When hexagonal Zr3Ti3CuSe2 [P-62m, hexagonal] is calculated with PBEsol+DMFT, the γ_el is 13.221 mJ/(mol K²).
When orthorhombic CaNiIn2 [Cmcm, orthorhombic] is calculated with DFT (r2SCAN), the C_V,m at 50 K is 38.8 J/(mol K), the C_V,m at 100 K is 74.4 J/(mol K), the C_V,m at 200 K is 92.0 J/(mol K), the C_V,m at 298 K is 96.4 J/(mol K), the C_V,m at 600 K is 98.8 J/(mol K) and the C_V,m at 1000 K is 99.6 J/(mol K).
We ran PBEsol+DMFT at 600 K on tetragonal Na4HgPdO3 [P4/mmm, tetragonal] (double counting: following, bands: pbesol, kelvin: 600) and found that its magnetic-ion character at the poorer band edge in DMFT, set to 0 if gapless or if a wide band determines the gap is 0.00 % and its electronic heat capacity coefficient by DMFT is 12.6 mJ/(mol K²).
When orthorhombic CaAu6Zn6 [Immm, orthorhombic] is calculated with DFT (r2SCAN), the E_hull is 0.0 meV per atom, the cohesive energy of the solid is 2.79 eV atom⁻¹, the total DOS at the Fermi energy is 0.27 per eV per atom, the bare electronic specific heat coefficient γ is 8.2 mJ/(mol K²), the mass density is 12.36 g/cm3 and the spin-orbit-corrected formation energy per atom is -0.372 eV atom⁻¹.
In experiments on unstrained Mo2B (I4/mcm), the Sommerfeld coefficient is 8.52 mJ/(mol K²). We ran PBEsol+DMFT on tetragonal Mo2B (-1.5% biaxial strain in the (100) plane) and found that its γ_el is 5.616 mJ/(mol K²).
We ran DFT (r2SCAN) on tetragonal Mn2Ni9Pd [P4/mmm, tetragonal] and found that its E_hull is 45 meV per atom, its cohesive energy of the solid is 4.48 eV atom⁻¹, its total DOS at the Fermi energy is 0.68 per eV per atom, its bare electronic specific heat coefficient γ is 19.1 mJ/(mol K²) and its mass density is 9.05 g/cm3.
We ran DFT (r2SCAN) on tetragonal VNi12Sn3 [P4/mmm, tetragonal] and found that its E_hull is 5 meV per atom, its cohesive energy of the solid is 4.55 eV atom⁻¹, its total DOS at the Fermi energy is 0.27 per eV per atom, its bare electronic specific heat coefficient γ is 10.4 mJ/(mol K²), its mass density is 9.52 g/cm3 and its spin-orbit-corrected formation energy per atom is -0.152 eV atom⁻¹.
We ran DFT (r2SCAN) on Gd2Si2O7 [Pnma] and found that its C_V,m at 50 K is 32 J/(mol K), its C_V,m at 100 K is 82 J/(mol K), its C_V,m at 200 K is 151 J/(mol K), its C_V,m at 298 K is 190 J/(mol K), its C_V,m at 600 K is 243 J/(mol K) and its C_V,m at 1000 K is 262 J/(mol K).
We ran PBEsol+DMFT on tetragonal BaNi3Si [P4/nmm, tetragonal] and found that its γ_el is 11.475 mJ/(mol K²).
We ran DFT (r2SCAN) on tetragonal TiCuGa2 [P4/mmm, tetragonal] and found that its E_hull is 0.0 meV per atom, its cohesive energy of the solid is 3.96 eV atom⁻¹, its total DOS at the Fermi energy is 0.38 per eV per atom, its bare electronic specific heat coefficient γ is 3.60 mJ/(mol K²) and its mass density is 7.31 g/cm3.
When Cu3Mo2O9 [Pnma] is calculated with DFT (r2SCAN), the C_V,m at 50 K is 59 J/(mol K), the C_V,m at 100 K is 133 J/(mol K), the C_V,m at 200 K is 220 J/(mol K), the C_V,m at 298 K is 265 J/(mol K), the C_V,m at 600 K is 319 J/(mol K) and the C_V,m at 1000 K is 337 J/(mol K).
We ran PBEsol+DMFT on tetragonal TiNbMoZn [P4mm, tetragonal] and found that its γ_el is 9.420 mJ/(mol K²).
Experiment gives TaSe2 (2H, P63/mmc) a density of 8.66 g/cm³. Experiment gives TaSe2 (P63/mmc) a Sommerfeld coefficient of 4.5 mJ/(mol K²) (with the Fermi surface partly gapped by charge-density waves, from the heat capacity). When 4Hc-TaSe2 is calculated with r2SCAN+rVV10, the E_hull is 0.0 meV per atom, the total DOS at the Fermi energy is 0.45 per eV per atom, the bare electronic specific heat coefficient γ is 3.18 mJ/(mol K²), the mass density is 8.41 g/cm3 and the spin-orbit-corrected formation energy per atom is -0.937 eV atom⁻¹.
We ran DFT (r2SCAN) on trigonal YPt2In2 [P-3m1, trigonal] and found that its E_hull is 45 meV per atom, its cohesive energy of the solid is 4.96 eV atom⁻¹, its total DOS at the Fermi energy is 0.27 per eV per atom, its bare electronic specific heat coefficient γ is 3.15 mJ/(mol K²), its mass density is 10.85 g/cm3 and its spin-orbit-corrected formation energy per atom is -0.876 eV atom⁻¹.
We ran DFT (r2SCAN) on tetragonal YTiSb [P4/nmm, tetragonal] and found that its E_hull is 52 meV per atom, its cohesive energy of the solid is 4.66 eV atom⁻¹, its total DOS at the Fermi energy is 0.62 per eV per atom, its bare electronic specific heat coefficient γ is 4.35 mJ/(mol K²), its mass density is 6.11 g/cm3 and its spin-orbit-corrected formation energy per atom is -0.880 eV atom⁻¹.
We ran DFT (r2SCAN) on Heusler Pd2MnAl [Fm-3m] and found that its C_V,m at 50 K is 28.8 J/(mol K), its C_V,m at 100 K is 62.4 J/(mol K), its C_V,m at 200 K is 86.8 J/(mol K), its C_V,m at 298 K is 93.6 J/(mol K), its C_V,m at 600 K is 98.0 J/(mol K) and its C_V,m at 1000 K is 99.2 J/(mol K).
We ran PBEsol+DMFT on a (0001)-oriented rhombohedral Nb2W5 surface [R-3m, rhombohedral] (6.4 Å film) and found that its γ_el is 18.137 mJ/(mol K²).
We ran DFT (r2SCAN) on orthorhombic Mg5Au2In2 [Cmce, orthorhombic] and found that its E_hull is 74 meV per atom, its cohesive energy of the solid is 2.55 eV atom⁻¹, its total DOS at the Fermi energy is 0.36 per eV per atom, its bare electronic specific heat coefficient γ is 7.65 mJ/(mol K²), its mass density is 6.26 g/cm3 and its spin-orbit-corrected formation energy per atom is -0.312 eV atom⁻¹.
We ran r2SCAN+rVV10 on orthorhombic Sr2GaTeSe5 [Cmc2_1, orthorhombic] and found that its E_hull is 92 meV per atom, its cohesive energy of the solid is 3.75 eV atom⁻¹, its total DOS at the Fermi energy is 0.07 per eV per atom, its bare electronic specific heat coefficient γ is 1.62 mJ/(mol K²), its mass density is 5.20 g/cm3 and its spin-orbit-corrected formation energy per atom is -1.197 eV atom⁻¹.
When tetragonal Pd9SnGe2 [P4/mmm, tetragonal] is calculated with DFT (r2SCAN), the E_hull is 63 meV per atom, the cohesive energy of the solid is 4.39 eV atom⁻¹, the total DOS at the Fermi energy is 0.23 per eV per atom, the bare electronic specific heat coefficient γ is 6.6 mJ/(mol K²), the mass density is 11.13 g/cm3 and the spin-orbit-corrected formation energy per atom is -0.393 eV atom⁻¹.
In the lab, ZnGeAs2 (chalcopyrite, I-42d) shows a density of 5.32 g/cm³. We ran DFT (r2SCAN) on tetragonal ZnGeAs2 [P-4m2, tetragonal] and found that its E_hull is 27 meV per atom, its cohesive energy of the solid is 2.97 eV atom⁻¹, its total DOS at the Fermi energy is 0.02 per eV per atom, its bare electronic specific heat coefficient γ is 0.24 mJ/(mol K²) and its mass density is 5.31 g/cm3.
When Ca4MgIn [C2/m] is calculated with DFT (r2SCAN), the E_hull is 52 meV per atom, the cohesive energy of the solid is 2.31 eV atom⁻¹, the total DOS at the Fermi energy is 0.69 per eV per atom, the bare electronic specific heat coefficient γ is 9.78 mJ/(mol K²) and the mass density is 2.44 g/cm3.
We ran r2SCAN+U+rVV10 on orthorhombic TiOBr [Pmmn, orthorhombic] and found that its vibrational entropy S_vib at T = 50 K is 9.0 J/(mol K), its vibrational entropy S_vib at T = 100 K is 25.5 J/(mol K), its vibrational entropy S_vib at T = 200 K is 56.1 J/(mol K), its vibrational entropy S_vib at T = 298 K is 79.8 J/(mol K), its vibrational entropy S_vib at T = 600 K is 127.5 J/(mol K) and its vibrational entropy S_vib at T = 1000 K is 164.7 J/(mol K).
We ran r2SCAN+rVV10 on rhombohedral Y8GeSb4Se3 [R-3m, rhombohedral] and found that its E_hull is 23 meV per atom, its cohesive energy of the solid is 5.27 eV atom⁻¹, its total DOS at the Fermi energy is 0.24 per eV per atom, its bare electronic specific heat coefficient γ is 8.8 mJ/(mol K²), its mass density is 5.83 g/cm3 and its spin-orbit-corrected formation energy per atom is -1.639 eV atom⁻¹.